Simulation summary

monoclinic KSbS2 in C2/c, No. 15 (-1.5% uniaxial deformation along [010]) was studied in B1WC, where its calculated bandgap equals 2.4 eV. When unstrained KSbS2 (C2/c) is measured, the band gap is 1.67 eV (polycrystal, 300 K, database entry flagged as not calculated).
Within SCAN+rVV10, 2H-YCuO2 is found to have a calculated bandgap of 3.0 eV. Experiment gives YCuO2 (phase not stated) an optical gap of 3.5 eV.
Within HSE06, orthorhombic C2H8Cl2MnN4O2 in Iba2, No. 45 is found to have a calculated bandgap of 5.7 eV.
triclinic C4H4O2 in P-1, No. 2 was studied in HSE06, where its calculated bandgap equals 5.2 eV.
Within LDA, anti-K2NiF4-type Ca4Bi2O is found to have a calculated bandgap of 0.7 eV.
A (001) slab of monoclinic Hf-Co-Ni compound Hf2CoNi6 in C2/m, No. 12 (5.9 Å thick layer) was studied in PBEsol, where its calculated bandgap equals 0.0 eV.
BeHF in I212121 (-3% biaxial strain in the (100) plane) was studied in HSE06, where its calculated bandgap equals 8.2 eV.
Within HSE03, hexagonal Ir-Co-Ni compound IrCo2Ni in P-6m2, No. 187 is found to have a calculated bandgap of 0.0 eV.
monoclinic C10H14O3 in P2_1, No. 4 was studied in HSE06, where its calculated bandgap equals 4.6 eV.
LuScO3 in P63cm was studied in GW (G0W0 from r²SCAN), where its calculated bandgap equals 5.6 eV.
Within PBEsol, Cu in Fm-3m (+1% uniaxial strain along [110]) is found to have a calculated bandgap of 0.0 eV. When unstrained Cu (Fm-3m) is measured, the band gap is 0 eV (a metal, no gap).
Within HSE06, a (100) slab of orthorhombic LaRu2GeN in Cmcm, No. 63 (3.9 Å thick layer) is found to have a calculated bandgap of 0.0 eV.